Computed values

Task: estimate the r2SCAN result for RbCu5S3 [Pmma].
Answer: ΔE_f -0.46 eV per atom

Task: estimate the MS2 result for ZrV5Ir2 [P-4m2].
Answer: DOS near E_F (about ±0.4 eV) 0.770 states/eV per atom

Task: estimate the r2SCAN result for SrPd4SnP2 [P4/mmm].
Answer: shear modulus 34.7 GPa, E-modulus 94.9 GPa, Poisson's ratio 0.37, ρ 7.89 g/cm^3, bulk modulus −V(∂P/∂V) 117 GPa and universal anisotropy index (5G_V/G_R + K_V/K_R − 6) 1.5

Q: What does r2SCAN give for LaPt4Ge12 [Im-3]?
A: The critical temperature for superconductivity with Coulomb parameter μ* = 0.10 is 14 K and the critical temperature for superconductivity with Coulomb parameter μ* = 0.16 is 9.8 K.

Q: What does r2SCAN give for VFe2Ni5 [Fmm2]?
A: The magnetic moment per atom is 0.84 Bohr magnetons per atom.

Q: What does HSE06 give for BaPd2F11 [I4/mcm]?
A: The computed lowest direct bandgap is 0.24 eV.

Task: estimate the r2SCAN+rVV10 result for hexagonal close-packed Os.
Answer: cohesive energy (E_c) 8.60 eV per atom
Experiment gives Os (P63/mmc) a cohesive energy of 788.3 kJ/mol (enthalpy of atomisation).

Task: estimate the r2SCAN result for Ba8NiAu2 [C2/m].
Answer: net spin magnetic moment including spin–orbit interaction 0.12 μB per formula unit

Task: estimate the r2SCAN+rVV10 result for an orthorhombic Nb2B3(111)/bcc V(110) junction.
Answer: work of separation 5.04 J/m², minimum distance across the interface d_min 2.16 angstrom and V_CPD -0.695 eV

Task: estimate the LDA result for TiRhPtAl [I-4m2] (remark: doubtful: it includes the strain energy of another functional's geometry).
Answer: ΔE_f -1.01 eV per atom

Q: What does r2SCAN + SOC give for C10H9BrN4OS [P-1]?
A: The VB spin splitting is 0.00 meV, the valence-band spin-splitting strength α_v is 0.00 eV Å, the conduction-band spin splitting Δ_c is 0.00 meV and the conduction-band spin-splitting coefficient α is 0.00 eV Å.

Task: estimate the r2SCAN+U result for Fe4O5 [Cmcm].
Answer: compression modulus 189 GPa
Experiment gives it a bulk modulus of 190 GPa (single-crystal and powder X-ray diffraction in neon).

Q: What does r2SCAN+rVV10 give for RuRh3In4 [Cmmm]?
A: The ρ is 11.13 g/cm^3, the energy above the convex hull of competing phases is 7 meV/atom, the cohesive energy (E_coh) is 4.78 eV per atom and the density of states at the Fermi level is 0.19 per eV per atom.

Q: What does HSE06 give for double perovskite La2MgGeO6?
A: The computed energy band gap is 6.11 eV.

Q: What does r2SCAN+rVV10 with HSE06 band edges give for Vac_Sr in Sr2MgSb2 [Cmc21] (site 4a at 0 0.03 0, in the growth that favours it most)?
A: The defect formation energy with E_F halfway between the VBM and CBM is 1.58 eV.

Task: estimate the PBEsol result for IrPt [P4/nmm].
Answer: V/N 14.6 Å3/atom